Calculated properties

monoclinic YLiO2; r2SCAN; splitting of the top two valence bands: 0.00 eV
TiAl(101) coating on Ta2C(01−11) (anti-CdI2 structure); r2SCAN+rVV10; work of separation: 3.96 J/m^2; work of adhesion (capped at twice the metal surface energy): 3.96 J/m^2; equilibrium contact angle: 21 deg; vertical distance across the interface: 2.21 Å
tetragonal ZnCu2Y5 (I4/mcm, tetragonal); r2SCAN; magnetic polarization J: 0.039 T; Fermi-level spin polarization: 7 %
triclinic Ga4Ag3 (P-1, triclinic); r2SCAN; modulus of elasticity in shear: 21.3 GPa; elastic modulus (E): 58.2 GPa; negative ratio of transverse to axial strain: 0.37; volumetric mass density: 8.17 g/cc; modulus of hydrostatic compression: 68.3 GPa; elastic anisotropy index Aᵁ: 2.1
hexagonal Au6BaSb4 (P-6, hexagonal); r2SCAN; reflectivity (450 nm): 57 %; reflectivity (550 nm): 57 %; reflectivity (633 nm): 58 %; reflectivity (650 nm): 58 %
monoclinic SnFe2Cl6 (C2/m, monoclinic); r2SCAN+U; electron m* (∥ b): 5.6 m0; electron effective mass at 19° from the normal to the bc plane: 13 m0; effective mass of electrons at an angle of 19° to the crystallographic c axis: 36 m0
cubic Co4ZrHf (F-43m, cubic); r2SCAN; Hf spin moment magnitude (with SOC): 0.29 μB; Zr spin moment magnitude (with SOC): 0.33 μB; Co spin moment magnitude (with SOC): 1.36 μB; net spin moment with SOC: 4.03 μB per formula unit
LaMnAl11O19 (P63mc); r2SCAN+U; bulk elastic modulus: 206 GPa
BaPr2ZnS5 (I4/mcm), at 300 K; r2SCAN; median mean free path (MFP) of heat-conducting phonons: 18 nm; median heat-carrier speed: 2.4 km/s; median relaxation time of heat-carrying phonons: 6.6 ps
Be6SiO8 (Pmn21); r2SCAN; modulus of elasticity in shear: 130 GPa; elastic modulus (E): 315 GPa
tetragonal Ni2ThB2C (I4/mmm, tetragonal); r2SCAN; average Bader volume of Th: 18.8 Å^3; average Bader volume of Ni: 11.8 Å^3; average Bader volume of B: 6.7 Å^3; average Bader volume of C: 12.9 Å^3
rhombohedral Cu5Ge (R32, rhombohedral); r2SCAN; phonon-limited resistivity along the most conductive direction at room temperature: 8.46 uOhm cm
cubic Zr4ON3 (Pm-3m, cubic); r2SCAN; volumetric mass density: 7.30 g/cc; energy above the convex hull of competing phases: 114 meV per atom; cohesive energy (E_coh): 7.07 eV per atom; N(E_F): 0.36 per eV per atom
rhombohedral Zn9Sc2La (R-3m, rhombohedral); r2SCAN; Zn 3d electron count per atom (filled states): 10; Zn 3d-band center vs. E_F (occupied states): -7.52 eV
LiPdCd2 (Fm-3m); r2SCAN; distance between the nearest lithium and cadmium atoms: 2.81 Å; distance between the nearest palladium and cadmium atoms: 2.81 Å
monoclinic CuCo2VZr2 (P21/m, monoclinic); TM (remark: doubtful: it includes the strain energy of another functional's geometry); energy relative to the C2/m ordering: -11.59 meV per atom
hexagonal silica (P6322, hexagonal), -1% uniaxial strain along [1-100]; HSE06+BSE; ground-state direct-exciton binding energy: 1.347 eV; n_BSE(589 nm): 1.517; vs lab value: unstrained SiO2 (quartz, P3121): refractive index = 1.553 (at 589.3 nm, 293 K); unstrained SiO2 (α-quartz, P3121): exciton binding energy = 0.6 eV (single crystal, approximate, absorption edge minus first exciton peak)
cubic ordered Mg0.75Cd0.25Te (P-43m, cubic); HSE06; computed minimum direct energy gap: 2.76 eV; computed E_gap with SO coupling: 2.47 eV; vs lab value: Mg0.75Cd0.25Te (alloy, F-43m): band gap = 2.8 eV (film)
triclinic Ti3SiO6 (P-1, triclinic); r2SCAN+U; average volume per atom: 11.6 Å^3/atom
silicon-I, arsenic–selenium defect pair (As(Si)–Se(Si)); r2SCAN (remark: at or just beyond a band edge in HSE06); ε(2+/+) − E_v: -0.21 eV
monoclinic NbMnTe5 (P21/m, monoclinic); r2SCAN+rVV10; m(Mn): 3.89 μB; m(Nb): 0.13 μB
monoclinic CaPb2B2O6 (C2/m, monoclinic); r2SCAN; distance to the convex hull: 34 meV per atom; cohesive energy (E_coh): 5.67 eV per atom; volumetric mass density: 6.56 g/cc; ΔH_f (incl. SOC): -2.231 eV per atom
perovskite strontium germanate; HSE06; average volume per atom: 10.9 Å^3/atom; vs lab value: SrGeO3 (C2/c): volume = 15.91 Å³/atom (293 K, diffraction)
orthorhombic NiBa2Ge3 (Fmmm, orthorhombic); r2SCAN; computed band gap: 0.00 eV